DFT results

## tetragonal Ba2 O4 Ta1(101) surface in I4/mmm, #139, O-terminated, with Ba beneath
r²SCAN results
WF: 1.0 eV

## rhombohedral Ir1 Ni2 Sc4 in R-3m, #166
r²SCAN results
width of the photon-energy range with hyperbolic dispersion: 0.00 eV
average interband dielectric loss factor ε″ over the 800–2500 nm band: 38

## L21 Ru<sub>2</sub>MnGa
r²SCAN results
D(E<sub>F</sub>): 0.43 per eV per atom

## ScTiAu4 in P4/mmm
r²SCAN results
avg. spin mag. moment per Ti (own + induced): 0.61 μB

## rock-salt yttrium monosulphide
r2SCAN, Reuss's bound at 300 K results
K<sub>0</sub>: 95 GPa
lab value: bulk modulus 96.9 GPa (single crystal, sound velocity at 30 MHz)

## ScPtSi2 in Pnma
r²SCAN results
d<sub>NN</sub>(Pt–Si): 2.40 angstrom
shortest Si–Si bond length: 2.42 angstrom
d<sub>NN</sub>(Sc–Si): 2.82 angstrom

## MgAl2TiO6 in R3, Ti on Al's site, site 3a at 0 0 0.21, in the growth that favours it most
r2SCAN with HSE06 band edges results
E<sub>form</sub> at the VBM (q = +1): -3.63 eV
E<sub>form</sub> at the VBM (q = -1): 5.00 eV

## orthorhombic calcium dioxide (CaO<sub>2</sub>) in Immm, #71
r²SCAN results
E above hull: 21 meV per atom
energy of cohesion: 4.73 eV atom⁻¹
theoretical density: 3.14 g cm⁻³
lab value: CaO2 (I4/mmm): density 3.23 g/cm³

## NiO2 in R-3m, electrons
HSE06 + SOC results
absolute Seebeck coefficient S(T = 300 K) at doping level N = 1e+18 cm⁻³: -642 uV/K
absolute Seebeck coefficient S(T = 300 K) at doping level N = 1e+19 cm⁻³: -444 uV/K
absolute Seebeck coefficient S(T = 300 K) at doping level N = 1e+20 cm⁻³: -250 uV/K
absolute Seebeck coefficient S(T = 300 K) at doping level N = 1e+21 cm⁻³: -90 uV/K

## tetragonal Pt1 Rh4 Sn3 Sr2 in P-4m2, #115
r²SCAN results
ε′(633 nm): -3.4
imaginary permittivity ε″ at 633 nm: 16

## orthorhombic C<sub>12</sub>H<sub>8</sub>Br<sub>2</sub>N<sub>4</sub>Ni in Fdd2, #43
r2SCAN+rVV10 results
magnitude of e²qQ/h at the Br site: 136 MHz
highest zero-field quadrupole resonance frequency of the Br nuclei: 68.9 MHz

## triclinic Bi2 Se5 Sn1 in P1, #1
rVV10 results
softest optical mode frequency at q = 0 (negative if unstable): 31.14 cm-1

## monoclinic I2 S2 Sr3 in C2/m, #12
r2SCAN+rVV10 results
m<sub>e</sub>*: 0.58 m_0

## monoclinic B1 Cd1 F10 Ta1 in P2<sub>1</sub>/c, #14
r²SCAN results
E above hull: 0.0 meV per atom
energy of cohesion: 5.01 eV atom⁻¹
theoretical density: 4.80 g cm⁻³
formation energy with SOC: -3.158 eV atom⁻¹

## VF4 in Pmna
r2SCAN+U+rVV10 results
K<sub>0</sub>: 30 GPa

## MgPSe<sub>3</sub>/SnSb<sub>2</sub>Te<sub>4</sub> bilayer
r2SCAN+rVV10 with HSE06 band edges results
remark: this method failed a lab check: barrier for holes
valence band lineup (SnSb<sub>2</sub>Te<sub>4</sub> measured from MgPSe<sub>3</sub>): 1.62 eV

## cubic Am1 Ce1 O6 Ra2 in Fm-3m, #225
r²SCAN results
electron density-of-states effective mass: 10 m_0
conduction band effective density of states N<sub>c</sub> at 300 K: 8.5e+20 per cm³
energy separation to the next conduction band of the same spin: 0.00 eV
effective mass of holes: 9.0 m_0
valence-band density-of-states effective mass: 9.5 m_0
effective valence band density of states (300 K): 7.3e+20 per cm³

## trigonal Au2 Hg2 Mg1 Y1 in P-3m1, #164
mBEEF results
mean atomic volume: 21 Å3/atom

## tetragonal I5 In1 Pb2(001) surface in I4/mcm, #140
r2SCAN+rVV10 results
surface ionization potential (IP): 6.0 eV

## orthorhombic Au4 Ga1 in Cmmm, #65
r²SCAN results
number of 5d electrons per gold atom in filled states: 9.7
E<sub>F</sub>-referenced center of mass of the occupied Au 5d partial DOS: -4.69 eV
number of 4s electrons per gallium atom in filled states: 1.4
E<sub>F</sub>-referenced center of mass of the occupied Ga 4s partial DOS: -7.12 eV
number of 4p electrons per gallium atom in filled states: 2.4
E<sub>F</sub>-referenced center of mass of the occupied Ga 4p partial DOS: -4.27 eV

## rhombohedral Hf1 Mn1 Zn17 in R3m, #160
r²SCAN results
Hf magnetic moment: 0.07 μB
Mn magnetic moment: 4.19 μB

## rhombohedral Pd1 Se2 Sn1 in R-3m, #166
HSE results
calculated electronic band gap: 0.0 eV

## tetragonal Cu1 Hf3 Rh2 in P4/mmm, #123
r²SCAN results
D(E<sub>F</sub>): 0.68 per eV per atom

## rhombohedral B2 Ba2 Ca1 O6 in R-3m, #166
r²SCAN results
average vibrational frequency of the barium atoms: 98 cm-1
average vibrational frequency of the calcium atoms: 255 cm-1
average vibrational frequency of the boron atoms: 885 cm-1
average vibrational frequency of the oxygen atoms: 441 cm-1

## monoclinic magnesium pyrovanadate (Mg<sub>2</sub>V<sub>2</sub>O<sub>7</sub>) in C2/m, #12
r²SCAN results
modulus of elasticity in shear: 45.1 GPa
Young modulus: 119 GPa
Poisson ratio: 0.32
theoretical density: 3.29 g cm⁻³
bulk modulus: 111 GPa
elastic anisotropy (universal index): 0.42
lab value: Mg2V2O7 (phase not stated): density 3.1 g/cm³ (298 K)

## InTe in Pm-3m, at 6 GPa
r²SCAN results
mean atomic volume: 26 Å3/atom
lab value: InTe (Fm-3m) at ambient pressure: volume 29.22 Å³/atom (diffraction)

## hexagonal Ag5 K1 S3 in P-62c, #190
HSE results
calculated E<sub>g</sub>^dir: 1.20 eV
calculated E<sub>g</sub>^SOC: 1.14 eV

## monoclinic Cd1 Cu2 S1 Se3 Sn1 in Cm, #8
r²SCAN results
modulus of elasticity in shear: 22.8 GPa
Young modulus: 60.9 GPa
Poisson ratio: 0.34
theoretical density: 5.50 g cm⁻³
bulk modulus: 62.9 GPa
elastic anisotropy (universal index): 0.94

## P42/nmc HfO2(100) on R-3c Fe2O3(01-12)
r2SCAN+rVV10 results
separation work: 1.97 J/m²
shortest interatomic distance across the interface: 1.88 angstrom
interfacial dipole energy: -0.86 eV

## cubic C6 Fe1 Mn22 in Fm-3m, #225
r²SCAN results
saturation magnetization: 0.069 T
spin polarisation at the Fermi level: -6 %

## tetragonal Mg4 Pt5 Y1 in P4/mmm, #123
r²SCAN results
modulus of elasticity in shear: 28.1 GPa
Young modulus: 78.4 GPa
Poisson ratio: 0.40
theoretical density: 11.5 g cm⁻³
bulk modulus: 126 GPa
elastic anisotropy (universal index): 24

## monoclinic Al1 H1 O4 Si1 in P2/m, #10
r²SCAN results
mean atomic volume: 7 Å3/atom